At the r²SCAN level, Y2ZrIn2 [Immm] shows a theoretical bandgap energy of 0.00 eV.
At the HSE12s level, RaMnTeO6 [P312] (under 6 GPa pressure) shows a theoretical bandgap energy of 4.09 eV.
At the r²SCAN level, K3TmSb2 [Ia-3] (remark: 4f levels left out) shows a theoretical bandgap energy of 1.78 eV.
At the PBEsol level, MgLaGe2 [P4/mmm] shows a theoretical bandgap energy of 0.00 eV.
At the HSE06 level, BaCeAg2Cl8 [P-1] shows a theoretical bandgap energy of 1.30 eV.
According to r²SCAN, Hf5Cu3 [P4/mmm] has a theoretical bandgap energy of 0.00 eV.
According to r²SCAN+U, TbNi(SO4)(OH)3 [Pnma] (remark: 4f levels left out) has a theoretical bandgap energy of 4.39 eV.
According to r²SCAN, Y3Co2Ni [P4/mmm] has a theoretical bandgap energy of 0.00 eV.
At the LDA level, GaAlN2 [Cm] shows a theoretical bandgap energy of 3.08 eV.
According to HSE06, Fe2Co3Ge [P-3m1] (under uniaxial strain of -1% in the [0001] direction) has a theoretical bandgap energy of 0.00 eV.
According to HSE06, Cs2SrPuO4 [P2/m] has a theoretical bandgap energy of 3.06 eV.
At the r²SCAN+rVV10 level, RbMgAuTe2 [Cmme] shows a theoretical bandgap energy of 2.38 eV.
At the WC level, MnSnNi6 [P4/mmm] (SL with (m, n) = (2, 2)) shows a theoretical bandgap energy of 0.00 eV.
At the r²SCAN-L level, Au4Co3IrTe8 [R-3m] shows a theoretical bandgap energy of 0.00 eV.
At the r²SCAN level, RbKSi4O9 [R3] shows a theoretical bandgap energy of 4.78 eV.
According to PBEsol, ScTiAg2 [Pmma] has a theoretical bandgap energy of 0.00 eV.
According to AM05, K5AgO2Po [P4/mmm] has a theoretical bandgap energy of 1.44 eV.
According to HSE06, Cu2Au4Zn [I4/mmm] has a theoretical bandgap energy of 0.00 eV.
Experiment gives SrCuSeF (P4/nmm) a band gap of 2.8 eV (film, UV-vis-NIR optical transmission). According to HSE06, SrCuSeF [P4/nmm] has a theoretical bandgap energy of 2.66 eV.
According to HSE03, In4PbGe3Te4 [Pm] (biaxially strained by +2.25% in the (001) plane) has a theoretical bandgap energy of 0.00 eV.
According to HSEsol+SOC, Hf3PtSe8 [P-3m1] (biaxially strained by +0.8% in the (0001) plane) has a theoretical bandgap energy of 0.68 eV.
According to r²SCAN, LaLu2N3 [P4mm] (spin polarization neglected) has a theoretical bandgap energy of 0.00 eV.
At the r²SCAN level, Be4Mg2SeTe5 [Cm] (under 1 GPa pressure) shows a theoretical bandgap energy of 2.53 eV.
At the HSE06+D3 level, lawrencite (iron(II) chloride) [R-3m] (remark: D3 may have made this false) shows a theoretical bandgap energy of 3.49 eV.
According to HSE06+D3(BJ), C4H12Br2CuN20 [P4nc] (at the lattice parameters of C4H12Cl2CuN20) has a theoretical bandgap energy of 3.04 eV.
At the HSE06 level, OsOI2Cl [C2/m] shows a theoretical bandgap energy of 0.00 eV.
At the HSE06 level, Mg6AuZn [I4/mmm] shows a theoretical bandgap energy of 0.00 eV.
At the r²SCAN+rVV10 level, Sc4ZrSb5 [Immm] shows a theoretical bandgap energy of 0.00 eV.
According to HSE06, Li6CaI8 [Fm-3m] has a theoretical bandgap energy of 5.18 eV.
According to HSE12s, the (110) CoPd3 surface [P4/mmm] (3.8 Å thick film) has a theoretical bandgap energy of 0.00 eV.
According to HSE06, Mn4Ir3PtSn4 [P-43m] (spins tetrahedral) has a theoretical bandgap energy of 0.00 eV.
At the HISS level, VCr5 [Cmmm] shows a theoretical bandgap energy of 0.00 eV.